When Li2O (Fm-3m) (-1% biaxial strain in the (001) plane) is calculated with DFT (PBEsol), the frequency of the lowest Γ-point optical mode (negative values denote imaginary frequencies) is 459.9 cm⁻¹ and the c-axis phonon thermal conductivity κph at room temperature is 22.71 W/(m K).

When PtAgSn2 (P-3m1) is calculated with DFT (PBE), the frequency of the lowest Γ-point optical mode (negative values denote imaginary frequencies) is 67.39 cm⁻¹.

When Hf1 Pt2 Sn1 (No. 225) is calculated with DFT (PBEsol), the frequency of the lowest Γ-point optical mode (negative values denote imaginary frequencies) is 40.24 cm⁻¹.

We ran DFT (r2SCAN) on Ag1 Al1 Ti1 (No. 107) and found that its frequency of the lowest Γ-point optical mode (negative values denote imaginary frequencies) is 130.3 cm⁻¹.

We ran DFT (PBEsol) on 2H-SiC and found that its frequency of the lowest Γ-point optical mode (negative values denote imaginary frequencies) is 255.3 cm⁻¹, its directionally averaged lattice thermal conductivity κL at room temperature is 482.8 W/(m K), its κ_lat ⊥ c at room temperature is 503.1 W/(m K), its c-axis phonon thermal conductivity κph at room temperature is 442.4 W/(m K) and its directionally averaged lattice thermal conductivity at room temperature without isotope scattering is 545.7 W/(m K). When SiC (4H, P63mc) is measured, the thermal conductivity is 345 W/(m K) (single crystal, along c, 300 K, semi-insulating). When SiC (6H, P63mc) is measured, the thermal conductivity is 4.9 W/(cm K), or 490 W/(m K) (293 K, doping 1e17 cm-3) and the thermal conductivity is 490 W/(m K) (single crystal, in the basal plane, 300 K, high purity).

We ran DFT (PBEsol) on Mo1 Ni1 Ti1 W1 (No. 216) and found that its frequency of the lowest Γ-point optical mode (negative values denote imaginary frequencies) is 145.7 cm⁻¹, its electron-phonon coupling strength λ is 0.964 and its electron mean free path at room temperature is 1.534 nm.

When δ′-NbN (P63/mmc) is calculated with DFT (PBE), the frequency of the lowest Γ-point optical mode (negative values denote imaginary frequencies) is 167.6 cm⁻¹.

We ran MACE-MPA-0 (machine-learned potential) on chalcopyrite CuGaSe2 (No. 122) (-0.5% uniaxial strain along [110]) and found that its frequency of the lowest Γ-point optical mode (negative values denote imaginary frequencies) is 64.36 cm⁻¹.

We ran DFT (r2SCAN) on AlB2-type ScB2 (P6/mmm) (at 1.5 GPa) and found that its frequency of the lowest Γ-point optical mode (negative values denote imaginary frequencies) is 423.4 cm⁻¹, its phonon-limited basal-plane resistivity at room temperature is 8.236 uOhm cm, its phonon-limited electrical resistivity ρc at room temperature is 9.192 uOhm cm, its electron-phonon coupling strength λ is 0.317 and its electron mean free path at room temperature is 13.74 nm. As measured, ScB2 (P6/mmm) at ambient pressure has a resistivity of 55 μΩ cm (293 K, approximate, read from a figure) and a resistivity of 55 μΩ cm.

When a 2D slab of Mo1 S2 Se2 W1 (+2.25% biaxial strain in its plane) is calculated with DFT (PBE), the frequency of the lowest Γ-point optical mode (negative values denote imaginary frequencies) is 109.8 cm⁻¹.

We ran DFT (PBEsol) on alpha-Li3Sb and found that its frequency of the lowest Γ-point optical mode (negative values denote imaginary frequencies) is 54.03 cm⁻¹.

When Ga2 Ta1 (No. 191) is calculated with PET-OMAD-S (machine-learned potential), the frequency of the lowest Γ-point optical mode (negative values denote imaginary frequencies) is 79.12 cm⁻¹.

We ran DFT (PBEsol) on cristobalite-type BPO4 (No. 82) and found that its frequency of the lowest Γ-point optical mode (negative values denote imaginary frequencies) is 222.9 cm⁻¹, its directionally averaged lattice thermal conductivity κL at room temperature is 48.06 W/(m K), its κ_lat ⊥ c at room temperature is 50.69 W/(m K) and its directionally averaged lattice thermal conductivity at room temperature without isotope scattering is 48.27 W/(m K).

When HfPd2 (I4/mmm) is calculated with PET-OMAD-S (machine-learned potential), the frequency of the lowest Γ-point optical mode (negative values denote imaginary frequencies) is 130.4 cm⁻¹.

We ran RPBE on C (Fd-3m) (+1.6% uniaxial strain along [001]) and found that its frequency of the lowest Γ-point optical mode (negative values denote imaginary frequencies) is 1254 cm⁻¹.

We ran DFT (PBE) on hexagonal close-packed Ti and found that its frequency of the lowest Γ-point optical mode (negative values denote imaginary frequencies) is 131.5 cm⁻¹.

We ran DFT (PBEsol) on ordered Mg0.5Cd0.5S (No. 115) and found that its frequency of the lowest Γ-point optical mode (negative values denote imaginary frequencies) is 79.48 cm⁻¹, its directionally averaged lattice thermal conductivity κL at room temperature is 10.89 W/(m K), its κ_lat ⊥ c at room temperature is 11.92 W/(m K), its c-axis phonon thermal conductivity κph at room temperature is 8.841 W/(m K) and its directionally averaged lattice thermal conductivity at room temperature without isotope scattering is 11.21 W/(m K).

When As2 Ca1 Mg2 (No. 164) is calculated with DFT (PBEsol), the frequency of the lowest Γ-point optical mode (negative values denote imaginary frequencies) is 110.6 cm⁻¹, the directionally averaged lattice thermal conductivity κL at room temperature is 5.951 W/(m K), the κ_lat ⊥ c at room temperature is 6.228 W/(m K), the c-axis phonon thermal conductivity κph at room temperature is 5.397 W/(m K) and the directionally averaged lattice thermal conductivity at room temperature without isotope scattering is 6.019 W/(m K).

When As1 Bi1 Ga1 In1 (No. 25) is calculated with PET-OMat-S (machine-learned potential), the frequency of the lowest Γ-point optical mode (negative values denote imaginary frequencies) is 37.58 cm⁻¹.

When Al5 Ta1 (No. 182) is calculated with DFT (PBEsol), the frequency of the lowest Γ-point optical mode (negative values denote imaginary frequencies) is 104.9 cm⁻¹.

When Mo2 S8 Sn1 Ti1 (No. 12) is calculated with MACE-MPA-0 (machine-learned potential), the frequency of the lowest Γ-point optical mode (negative values denote imaginary frequencies) is -154.1 cm⁻¹.

When MgCu2-type SrAl2 (No. 227) is calculated with DFT (PBE), the frequency of the lowest Γ-point optical mode (negative values denote imaginary frequencies) is 129.4 cm⁻¹.

We ran DFT (PBEsol) on ThCr2Si2-type BaPd2As2 and found that its frequency of the lowest Γ-point optical mode (negative values denote imaginary frequencies) is -25.64 cm⁻¹.

We ran PET-MAD-S 1.6 (machine-learned potential) on C1 Hf1 W1 (No. 156) and found that its frequency of the lowest Γ-point optical mode (negative values denote imaginary frequencies) is 107.3 cm⁻¹.

We ran PET-MAD-S 1.6 (machine-learned potential) on Ge2 Ru1 W1 (No. 225) and found that its frequency of the lowest Γ-point optical mode (negative values denote imaginary frequencies) is 128.9 cm⁻¹.

We ran DFT (PBEsol) on N2 Na1 Ta1 (No. 166) and found that its frequency of the lowest Γ-point optical mode (negative values denote imaginary frequencies) is 59.56 cm⁻¹.

We ran DFT (PBEsol) on Ag2CuAl (P4/mmm) (at 16 GPa) and found that its frequency of the lowest Γ-point optical mode (negative values denote imaginary frequencies) is 121.5 cm⁻¹.

When C1 N1 Ti1 V1 (No. 156) is calculated with DFT (PBEsol), the frequency of the lowest Γ-point optical mode (negative values denote imaginary frequencies) is 259.3 cm⁻¹, the phonon-limited basal-plane resistivity at room temperature is 33.68 uOhm cm, the phonon-limited electrical resistivity ρc at room temperature is 16.68 uOhm cm, the electron-phonon coupling strength λ is 0.299 and the electron mean free path at room temperature is 8.375 nm.

When full-Heusler LiPd2Ge is calculated with DFT (PBEsol), the frequency of the lowest Γ-point optical mode (negative values denote imaginary frequencies) is 130.1 cm⁻¹.

We ran PET-OMat-S+D3(BJ) (machine-learned potential) on wurtzite BP (at 3 GPa) and found that its frequency of the lowest Γ-point optical mode (negative values denote imaginary frequencies) is 208.4 cm⁻¹, its directionally averaged lattice thermal conductivity κL at room temperature is 470.9 W/(m K), its κ_lat ⊥ c at room temperature is 498.8 W/(m K), its c-axis phonon thermal conductivity κph at room temperature is 415.2 W/(m K) and its directionally averaged lattice thermal conductivity at room temperature without isotope scattering is 522.0 W/(m K). Experimentally, BP (F-43m) at ambient pressure has a thermal conductivity of 350 W/(m K) (300 K) and a thermal conductivity of 490 W/(m K) (295 K, time-domain thermoreflectance). Experimentally, BP (cubic, F-43m) at ambient pressure has a thermal conductivity of 500 W/(m K) (298 K).

When L12 PdCu3 (Pm-3m) (+1.6% biaxial strain in the (001) plane, other dimensions held) is calculated with MEAM (force field), the frequency of the lowest Γ-point optical mode (negative values denote imaginary frequencies) is 112.8 cm⁻¹.

When AlB2-type YB2 (+1.5% biaxial strain in the (10-10) plane, other dimensions held) is calculated with DFT (r2SCAN), the frequency of the lowest Γ-point optical mode (negative values denote imaginary frequencies) is 333.9 cm⁻¹, the electron-phonon coupling strength λ is 0.434 and the electron mean free path at room temperature is 8.921 nm.